Formula; Space group; Case; Theory; Remark; Result; experiment
Bi6Se5; C2/m; -; GAM; -; calculated energy gap 0.0 eV; -
LaPd2Al2; P4/nmm; -; PET-OMAD-S (machine-learned potential); -; lowest zone-centre optic mode frequency (negative when imaginary) 58.53 cm^-1; -
amorphous La2Hf2O7; -; H on O's site, mean over sites; HSE; "this method missed its lab check; a learned potential made the glass; only 2 of 6 sites gave a value"; "vertical defect level above Ev, charge state 0 to +1 3.56 eV; energy separation from the vertical 0 → +1 level up to the conduction band edge 1.84 eV; vertical defect level above Ev, charge state -1 to 0 3.48 eV; energy separation from the vertical -1 → 0 level up to the conduction band edge 1.91 eV"; -
Ca6Mg5Al; Immm; -; r²SCAN; -; "bare conduction-electron plasma energy Ep 4.44 eV; lowest unscreened intraband plasma energy over electric-field directions 4.24 eV; first (lowest) plasmon energy 10.10 eV; plasmonic quality factor −ε1/ε2 at 633 nm 0.52; solar absorptance of an opaque sample 32 %; visible transmittance T_vis at a film thickness of 10 nm 37 %"; -
BaGeS2; P21/c; -; r²SCAN+rVV10; -; "hole effective mass at 3 degrees from the direction perpendicular to the ab plane 1.2 m₀; hole effective mass mh* at 3° from [100] 1.5 m₀; hole effective mass along b 2.5 m₀"; -
CoSi(BO3)2; R-3; -; r²SCAN+U; -; C15 2.8 GPa; -
ZrNb5; Cmmm; -; r²SCAN; -; "Zr 4d PDOS per atom integrated over occupied states 3.0; DOS-weighted average of E − EF over occupied Zr 4d states -1.53 eV; Nb 4d PDOS per atom integrated over occupied states 4.3; DOS-weighted average of E − EF over occupied Nb 4d states -1.63 eV"; -
SrCaSn2O6; Pmc21; at a temperature of 600 K; r²SCAN; -; "lattice heat conductivity 2.7 W/m-K; κ_lat without phonon-isotope scattering 2.7 W/m-K; κ_lat (grain size 100 nm) 2.3 W/m-K; lattice heat diffusivity 0.89 mm²/s; volumetric specific heat at constant volume 3.03 MJ/(m³ K); heat-capacity-weighted phonon–phonon linewidth in per cent of frequency 5.6"; -
orthorhombic bismuth indate (100)/cubic germanium (110) interface; -; -; r²SCAN+rVV10; -; "ideal work of separation (W_sep) 1.49 J/m^2; minimum distance across the interface d_min 1.85 Å; interface dipole potential step ΔV -0.45 eV"; -
γ-GeTe; Pnma; -; r²SCAN+rVV10; -; bulk modulus B 29 GPa; GeTe (rhombohedral, R3m): bulk modulus = 38.7 GPa (ceramic, 300 K, derived from ultrasonic sound velocities)
Li8Nb2O9; P-1; Mg atom occupying a Li lattice site, site multiplicity 2, Wyckoff letter i, coordinates 0.29, 0.63, 0.05; r²SCAN with HSE06 band edges; further charges may be stable; "number of unpaired spins in charge state +1 0.00; number of unpaired spins in charge state 0 1"; -
Cd2Ge2AsP3; C2; n-type carriers; r²SCAN + spin-orbit coupling; -; "(S²σ/τ)_max at room temperature 10 ×10¹⁰ W/(m K² s); (S²σ/τ)_max at T = 600 K 37 ×10¹⁰ W/(m K² s); (S²σ/τ)_max at T = 900 K 69 ×10¹⁰ W/(m K² s)"; -
LaYTi2O5S2; I4mm; -; HSE; -; calculated energy gap 1.9 eV; -
ThFe3Al2; P6/mmm; (10-10) face; r²SCAN; -; E_surf 1.7 J/m^2; -
Pd4PtCu7; P-3m1; -; r²SCAN; -; avg. Im ε_inter for λ from 800 to 2500 nm 37; -
Sc6InGa2; Immm; -; r²SCAN; -; "shortest Ga–Ga distance 2.46 Å; shortest Sc–Ga bond length 2.67 Å; shortest Sc–In bond length 3.01 Å"; -
Cu2NiSiO5; C2/c; -; r²SCAN+U; -; calculated direct gap Eg^dir 1.26 eV; -
monolayer MoTeSe stacked on monolayer tungsten disulfide; -; -; r²SCAN+rVV10 with HSE06 band edges; this method failed a lab check: barrier for holes; VBO (bottom layer − the top layer) -0.085 eV; -
amorphous Hf69Al18Ti13 oxide; -; -; r²SCAN+rVV10; a learned potential made the glass; density 7.97 g/cc; -
Sc3CuSe; C2/m; -; r²SCAN; -; calculated energy gap 0.0 eV; -
calcite-type AlBO3; R-3c; -; HSE; -; calculated energy gap 8.0 eV; -
Mg3Pd; Cmcm; -; r²SCAN; -; "bare conduction-electron plasma energy Ep 6.85 eV; lowest unscreened intraband plasma energy over electric-field directions 5.93 eV; first (lowest) plasmon energy 9.91 eV; plasmonic quality factor −ε1/ε2 at 633 nm 1.6; solar absorptance of an opaque sample 18 %; visible transmittance T_vis at a film thickness of 10 nm 29 %"; -
SrMnRuAs2; I-4m2; -; r²SCAN; -; calculated energy gap 0.0 eV; -
MnAuZn2; I4/mmm; -; r²SCAN; -; DOS at the Fermi level (SOC included) 0.27 per eV per atom; -
cubic germanium (110)/cubic gallium arsenide (110); -; -; r²SCAN+rVV10 with HSE06 band edges; -; "VBO (film − the substrate) 0.59 eV; CBO (film − the substrate) -0.05 eV"; "the interface of GaAs with Ge: valence band offset = 0.54 eV (Ge's edge is the higher); the interface of Ge with GaAs: conduction band offset = 0.268 eV (GaAs's edge is the higher, 300 K)"
RhPd2Bi4; C2/m; -; r²SCAN; -; electronic DOS at the Fermi energy 0.45 per eV per atom; -
wurtzite BeO; -; H interstitial; r²SCAN with HSE06 band edges; -; PL FWHM (300 K, hole capture, initial charge -1) 1.15 eV; -
InGeAsS; P3m1; -; r²SCAN+rVV10 and r²SCAN; -; "maximum TSM electromechanical coupling k² 1.3 %; largest effective transverse piezoelectric coefficient of a clamped film 0.11 C/m2; max. energy harvesting FoM 0.17 GPa"; -
MgNi4O8; R-3m; -; r²SCAN+U; -; "MFP above which phonons contribute half of κL at 600 K from the Boltzmann transport equation with r²SCAN+U 28.4 nm; relative weight of four-phonon processes in the scattering of heat-conducting phonons at 600 K (r2SCAN+U Boltzmann transport) 6.4 %"; -
Cu2ZrTe3; C2/m; N on Te's site, site 4i at 0.08 0 0.82; r²SCAN+rVV10 with HSE06 band edges; -; "ε(0/-1) − Ev 0.02 eV; Ec − ε(0/-1) 0.28 eV"; -
Ca5GeBr12; C2/m; at a temperature of 300 K; r²SCAN+rVV10; -; "phononic part of the thermal conductivity for heat flow along the crystallographic a axis 2.3 W/m-K; b-direction phonon thermal conductivity kph 2.2 W/m-K; κph ∥ c 0.54 W/m-K"; -
HfPt2Se6; R-3; -; r²SCAN+D3(BJ)-ATM; -; calculated minimum direct band gap 1.195 eV; -